Calculated properties

r2SCAN meta-GGA predicts that AlTaO4 [No. 12] has an average volume per atom of 11.8 Å³ per atom. Experiment gives it a volume of 11.73 Å³/atom (diffraction).

r2SCAN meta-GGA gives MgHfIrAl [No. 216] a vibrational free energy F_vib at T = 50 K of 38 meV/atom, a vibrational free energy F_vib at T = 100 K of 35 meV/atom, a vibrational free energy F_vib at T = 200 K of 19 meV/atom, a vibrational free energy F_vib at T = 298 K of -8 meV/atom, a vibrational free energy F_vib at T = 600 K of -130 meV/atom and a vibrational free energy F_vib at T = 1000 K of -350 meV/atom.

HSE06 hybrid DFT predicts that Be15PbGe16P32 [No. 81] has a ρ of 3.63 g/cm^3 and a decomposition energy (negative if stable) of 48 meV/atom.

rev-vdW-DF2 gives a 2D sheet of PbZnO2 [No. 99] (thickness 1 layer) a cleavage energy of 0.25 J/m2.

r2SCAN+SOC predicts that Co7Rh [No. 187] has a spin magnetization of 1.77 T.

r2SCAN meta-GGA gives HfZr2Au [P4/mmm] a D(EF) with spin-orbit interaction of 0.68 per eV per atom.

r2SCAN meta-GGA predicts that In4SbTe3 [No. 139] has a unit-cell parameter a of 6.198 Å and a lattice parameter c of 12.32 Å.

r2SCAN+rVV10 predicts that C22H24N2NiO8 [P-1] has a 2p orbital population per C atom (occupied states) of 2.7, a centroid of the occupied C 2p PDOS (E_VBM = 0) of -5.21 eV, a 2p orbital population per O atom (occupied states) of 4.9 and a centroid of the occupied O 2p PDOS (E_VBM = 0) of -4.15 eV.